DFT-r2SCAN gives Ca2Cu(Te2O4F2)(TeO3)2 [P-1] a size of the spin moment per copper atom with spin-orbit interaction included of 0.66 μ_B.
r2SCAN+rVV10 with HSE06 band edges predicts that Zn(0001) on MgSiN2(100) (β-NaFeO2 structure) has an n-SBH of 3.17 eV.
HSE06+SOC predicts that holes in Y6UO12 [R-3] (remark: The holes are so heavy that they may hop rather than move in bands, which the calculation assumes) has a Seebeck coefficient α for a doping density of 1e+18/cm³ at 600 K of 831 uV/K, a Seebeck coefficient α for a doping density of 1e+19/cm³ at 600 K of 633 uV/K, a Seebeck coefficient α for a doping density of 1e+20/cm³ at 600 K of 434 uV/K and a Seebeck coefficient α for a doping density of 1e+21/cm³ at 600 K of 234 uV/K.
r2SCAN+U gives Ca2CrF8 [P-1] an elastic constant C24 of 7.7 GPa, an elastic constant C25 of 5.0 GPa, an elastic constant C26 of -13.2 GPa, an elastic constant C34 of -6.8 GPa, an elastic constant C35 of -17.1 GPa and an elastic constant C36 of 2.8 GPa.
HSE12 gives MgYAu2Cd2 [P-3m1] ((0001)-plane biaxial strain: +1%) a lowest optical-branch frequency at the BZ center (negative for an imaginary mode) of 48.54 cm^-1.
r2SCAN+SOC predicts that electrons in Na8CeSi6O18 [R-3m] (remark: The undoped crystal's own electrons and holes change the coefficient by 10 μV/K or more up to 10¹⁸ per cm³ at 900 K, and the second set's often at heavier doping and lower temperature too. Those values hang on the gap, and on giving electrons and holes the same relaxation time. r2SCAN usually makes a gap too narrow. HSE06 gives these bands a gap of 3.84 eV; The electrons are so heavy that they may hop rather than move in bands, which the calculation assumes) has a Seebeck coefficient α for a doping density of 1e+18/cm³ at 600 K of -787 uV/K, a Seebeck coefficient α for a doping density of 1e+19/cm³ at 600 K of -588 uV/K, a Seebeck coefficient α for a doping density of 1e+20/cm³ at 600 K of -391 uV/K and a Seebeck coefficient α for a doping density of 1e+21/cm³ at 600 K of -201 uV/K.
DFT-r2SCAN gives HfGeAs [P4/nmm] a ρ × λ parallel to the c axis of 46.92 10⁻¹⁶ Ω m².
DFT-HSE06 gives Ti3TaIn2 [P-3m1] (remark: without LO-TO splitting) a highest Γ-point phonon frequency of 271 cm^-1.
DFT-r2SCAN gives Cu3PSe2S2 [Pmn21] (remark: signs depend on the cell's orientation) a r33^ion of 0.42 pm/V, a r23^ion of -0.37 pm/V, a r13^ion of -0.68 pm/V, a r42^ion of 0.02 pm/V and a r51^ion of -0.34 pm/V.
DFT-r2SCAN predicts that Nb10C7 [C2/m] has a shear modulus G of 137 GPa, a Young's modulus of 345 GPa, a negative ratio of transverse to axial strain of 0.26, a mass density of 7.60 g/cm^3, a bulk modulus of 236 GPa and an elastic anisotropy index Aᵁ of 0.17.
HSE06+SOC gives rock-salt SnS [Fm-3m] an undoped Seebeck coefficient α at 300 K (scattering rate ∝ DOS) of -19 uV/K, an undoped Seebeck coefficient α at 600 K (scattering rate ∝ DOS) of 18 uV/K and an undoped Seebeck coefficient α at 900 K (scattering rate ∝ DOS) of 29 uV/K.
DFT-r2SCAN gives Sc2V11Ni3 [P4/mmm] a mass density of 6.20 g/cm^3, a cohesive energy E_c of 4.72 eV/atom and a density of states at the Fermi energy of 1.092 per eV per atom.
r2SCAN+SOC gives electrons in the conduction band of PtSi3As2 [P1] (remark: The undoped crystal's own electrons and holes change the coefficient by 10 μV/K or more up to 10¹⁸ per cm³ at 600 K and up to 10¹⁹ at 900 K, and the second set's often at heavier doping and lower temperature too. Those values hang on the gap, and on giving electrons and holes the same relaxation time. r2SCAN usually makes a gap too narrow. HSE06 gives these bands a gap of 0.76 eV) a highest power factor normalised by the relaxation time at 300 K of 14 ×10¹⁰ W/(m K² s), a highest power factor normalised by the relaxation time at 600 K of 38 ×10¹⁰ W/(m K² s) and a highest power factor normalised by the relaxation time at 900 K of 58 ×10¹⁰ W/(m K² s).
r2SCAN+rVV10 gives ordered Mg0.6Hg0.4Se [I-4m2] (remark: without LO-TO splitting) a highest Γ-point phonon frequency of 320 cm^-1.
In the lab, BiNiO3 (P-1) shows an ordered moment of 1.76 μB (for Ni, 5 K, neutron powder diffraction). r2SCAN+U+rVV10 predicts that triclinic perovskite BiNiO3 has a largest atom-resolved magnetic moment of 1.66 μ_B, a magnetisation μ_0M of 0.00 T and an energy by which FM order is favored over the best competing order of -62 meV per magnetic atom.
PET-OMAD-S (machine-learned potential) predicts that PdP2 [C2/c] (remark: without LO-TO splitting) has a highest Γ-point phonon frequency of 454 cm^-1.
DFT-r2SCAN gives BaB5O7F3 [Cmc2_1] a Ba 5p orbital occupancy per atom of 5.9, a Ba 5p-band center vs. VBM (occupied states) of -9.20 eV, a B 2p orbital occupancy per atom of 1.0, a B 2p-band center vs. VBM (occupied states) of -4.95 eV, an O 2p orbital occupancy per atom of 4.9 and an O 2p-band center vs. VBM (occupied states) of -2.78 eV.
DFT-HSE06 predicts that Sm3AgSiS7 [P6_3] (remark: 4f levels left out) has a computed bandgap energy of 2.64 eV.
DFT-HSE06 predicts that ErZrCo2 [Fm-3m] (+3% biaxial strain in the (110) plane, other dimensions held) has a magnetization M of 1.09 μB/atom.
strained cells' levels (r2SCAN, without spin-orbit coupling) predicts that AgInTeSe [I212121] (temperature: 900, bands: hse06, carriers: holes, doping: 19) has a hole deformation potential Ξ_h of 2.6 eV.
r2SCAN+rVV10 with HSE06 band edges predicts that S vacancy in MgCd4S5 [R3m] (site 3a at 0 0 0.15) has a ZPL (h⁺ capture at q = +1) of 1.52 eV, an average phonon energy for hole capture in charge state +1 of 13 meV and a classical barrier height E_b for nonradiative h⁺ capture at q = +1 of 0.04 eV.
DFT-r2SCAN gives beta-GdH2 a plasma energy of 3.63 eV, an rms band velocity at the Fermi level of 5.10 ×10⁵ m/s and a ρλ of 19.6 ×10⁻¹⁶ Ω m².
DFT-r2SCAN gives ordered Rb1.5KLi0.5Sb [R-3m] (remark: doubtful) a hole conductivity effective mass (directional harmonic mean) of 1.408 m₀.
r2SCAN+rVV10 gives a film of La(111) on YB-terminated YB2(11−21) (aluminium diboride structure) a work of separation W_sep of 2.46 J m⁻², a W_adh (upper limit 2 × metal surface energy) of 1.70 J m⁻², a contact angle of 0 ° and an interface distance d_int of 1.93 Å.
r2SCAN+U predicts that In2AlCrO6 [R3] has an ab-plane hole mass of 3.5 m₀ and an effective mass of holes in the c direction of 3.4 m₀.
rVV10 predicts that Zr2GaSb3 [P-4m2] (shear strain of +2.4% between the [100] and [001] directions) has a mean density of states in a window of roughly ±0.2 eV centred on E_F of 0.380 states/eV per atom.
DFT-r2SCAN gives Pr3WO6(BO3) [P6_3] (at a temperature of 300 K) a median mean free path of heat-carrying phonons of 31 nm, a median speed of heat-carrying phonons of 2.7 km/s and a median lifetime of heat-carrying phonons of 9.7 ps.
r2SCAN+rVV10 gives Ba2MgBiAs [Cmc2_1] a vibrational Helmholtz energy A_vib at 50 K of 19 meV/atom, a vibrational Helmholtz energy A_vib at 100 K of 12 meV/atom, a vibrational Helmholtz energy A_vib at 200 K of -17 meV/atom, a vibrational Helmholtz energy A_vib at 298 K of -57 meV/atom, a vibrational Helmholtz energy A_vib at 600 K of -225 meV/atom and a vibrational Helmholtz energy A_vib at 1000 K of -507 meV/atom.
r2SCAN+U+rVV10 predicts that RbCdVCl6 [C2] has a Curie–Weiss θ of -3.5 K.
DFT-HSE06 gives Na8As2Se [C2/m] a computed bandgap energy of 0.81 eV.
DFT-PBEsol predicts that ScZrRuZn [F-43m] has a mean density of states in a window of roughly ±0.2 eV centred on E_F of 0.722 states/eV per atom, a shear modulus (VRH average) of 40.70 GPa, an E_Hill of 111.1 GPa, an elastic tensor component C11 of 177.4 GPa, an elastic tensor component C12 of 116.8 GPa and an elastic tensor component C44 of 49.57 GPa.
DFT-HSE06 gives H on N's site in amorphous Si4O5N2 (remark: this method failed its lab check in oxides; a learned potential made the glass; HSE06 spreads holes too much in silica) a SD of the (+2/+1) level above E_V over sites of 0.62 eV.